First-principles data

[HSE06 + SOC] cubic Al3 Ga1 Sb4 in P-43m, mobile electrons: Seebeck coefficient at 300 K and a carrier concentration of 1e+18 cm⁻³ = -242 μV K⁻¹, Seebeck coefficient at 300 K and a carrier concentration of 1e+19 cm⁻³ = -88 μV K⁻¹, Seebeck coefficient at 300 K and a carrier concentration of 1e+20 cm⁻³ = -40 μV K⁻¹
[r²SCAN+rVV10] monoclinic C10H9N3O2 in P2_1: volume = 9 Å3/atom; vs experiment: volume 9.95 Å³/atom (298 K, diffraction)
[r2SCAN meta-GGA] tetragonal Fe7 Mn6 in I4/mmm: bulk modulus B = 107 GPa
[DFT (PBEsol)] cubic Hg4 N12 O1 P6 in I-43m: volume = 13 Å3/atom
[PET-OMat-S+D3(BJ) (machine-learned potential)] trigonal Cd1 Mg1 Te4 Zn2 in P3m1: bulk modulus B = 42 GPa
[MACE-MPA-0 (machine-learned potential)] tetragonal Ag2 B1 In1 Se4 in I-4: bulk modulus B = 53 GPa
[SG4] orthorhombic Bi1 Na2 Rb1 in Pmmn: volume = 38 Å3/atom
[r²SCAN+U] monoclinic Bi3 Mn1 O7 in Pm: modulus of rigidity = 49.7 GPa, elastic modulus = 126 GPa, Poisson ratio = 0.27, mass density = 8.65 g/cm^3, K = 89.8 GPa, universal anisotropy index A^U = 0.49
[r²SCAN+rVV10] orthorhombic As2 Ca2 Cd1 in Cmc2_1, absolute temperature 300 K: lattice thermal conductivity κL = 2.0 W/(m K), lattice contribution to thermal conductivity in the isotopically pure limit = 2.0 W/(m K), κph with boundary scattering for 100 nm grains = 1.4 W/(m K), lattice thermal diffusivity (D_lat) = 1.3 mm²/s, heat capacity at constant volume (Cv) = 1.58 MJ/(m³ K), heat-capacity-weighted anharmonic phonon linewidth as a percentage of frequency = 2.2
[r2SCAN meta-GGA] triclinic Gd1 O4 Zr1 in P-1: volume = 12 Å3/atom
[r2SCAN meta-GGA] orthorhombic Ag6 Ca1 Pd6 in Immm: unscreened plasma energy of the conduction electrons = 4.91 eV, minimum unscreened plasma energy over polarizations = 4.57 eV, lowest plasmon energy = 7.50 eV, plasmonic figure of merit −ε′/ε″ at 633 nm = 0.47, solar absorptance of an opaque sample = 35 %, VLT (10 nm film) = 34 %
[RPA@r²SCAN] tetragonal Cr3 Ti5 in P4/mmm: E_f = 0.1 eV atom⁻¹